Computed values

Calculations on Ir3 Pt1 Sn4 Sr2 (space group #115) with r2SCAN yield a bulk modulus B of 101 GPa.
Calculations on Ir1 La3 Si3 (space group #12) with r2SCAN yield a Si 3p orbital occupancy per atom of 2.8 and a centroid of the occupied Si 3p PDOS (EF = 0) of -2.77 eV.
Calculations on Hf1 Se6 Zr2 (space group #162) with r2SCAN+rVV10 yield a G of 24.2 GPa, a Young's modulus (Y) of 58.9 GPa, a Poisson's ratio σ of 0.22, a D_calc of 6.04 g/cm3, a bulk modulus B of 28.7 GPa and a universal anisotropy index (5G_V/GR + KV/KR − 6) of 3.4.
With r2SCAN, we obtain for B2 C1 Lu1 Ni2 (space group #139) an electron–phonon coupling constant λ of 1.15, a share of the total EPC constant due to the three lowest-frequency phonon branches of 41 %, a Tc of 19 K, a superconducting critical temperature Tc (anisotropic calculation) of 22 K, a McMillan Tc of 20 K and an Allen–Dynes Tc of 22 K. In experiments on it, the electron–phonon coupling constant is 1.14 (single crystal, by McMillan's formula, from Tc and the Debye temperature) and the superconducting temperature is 16.5 K (single crystal).
Calculations on Cr5 Ni1 S8 (space group #10) with r2SCAN yield a bulk modulus K of 82 GPa.
With r2SCAN, we obtain for Ba2 Li3 N4 Ta1 (space group #15) an energy separation ΔE to the next valence band of 0.00 eV.
With r2SCAN, we obtain for Nb4In2CN (space group P-3m1) an electric field gradient Vzz at N of -0.02 ×10²¹ V/m².
Calculations on C6H4BrNO2 (space group #14) with r2SCAN+rVV10 shifted to the HSE06 gap yield a n∞ of 1.82, an ε∞ of 3.32, an index of refraction at 589 nm of 1.87, an optical anisotropy Δn in the long-wavelength limit of 0.436, a refractive-index anisotropy at 589 nm of 0.481 and a V-number of 23.
With r2SCAN+rVV10, we obtain for Ba2 Bi1 Se4 (space group #55) a DOS at EF of 0.66 per eV per atom.
With r2SCAN+rVV10, we obtain for melt-quenched amorphous AlSiOxNy (Al:Si = 60:40, O:N = 50:50) (remark: a learned potential made the glass; this method failed its lab check; its conductivities tend to be low) an Allen–Feldman thermal conductivity κAF at T = 600 K of 1.71 W/(m K).
With r2SCAN, we obtain for Al2 In2 N1 P3 (space group #38) an enthalpy of formation of -0.5 eV/atom.
Calculations on As3 Ge1 In1 Zn1 (space group #20) with r2SCAN+rVV10 yield a D_calc of 5.47 g/cm3, an energy above the lowest-energy combination of other phases of 25 meV atom⁻¹ and an E_coh per atom of 3.16 eV/atom.
Calculations on RbMgAcBr6 (space group P-31c) with r2SCAN+rVV10 yield a calculated Eg (direct) of 4.94 eV and a calculated Eg (with SOC) of 4.83 eV.
With r2SCAN, we obtain for the (001) surface of Zr4Ni3Rh (space group Pmm2) (no spin) a γ_surf of 1.6 J m⁻².
With HSE06, we obtain for Ba2 Cl17 P1 Zr6 (space group #87) a highest Zr on-site moment magnitude within atom-centered spheres of 0.32 Bohr magnetons.
With HSE06 + SOC, we obtain for holes in K2Al2O3F2 (space group C2/m) a peak thermoelectric power factor per relaxation time at 300 K of 10 ×10¹⁰ W/(m K² s), a peak thermoelectric power factor per relaxation time at 600 K of 16 ×10¹⁰ W/(m K² s) and a peak thermoelectric power factor per relaxation time at 900 K of 17 ×10¹⁰ W/(m K² s).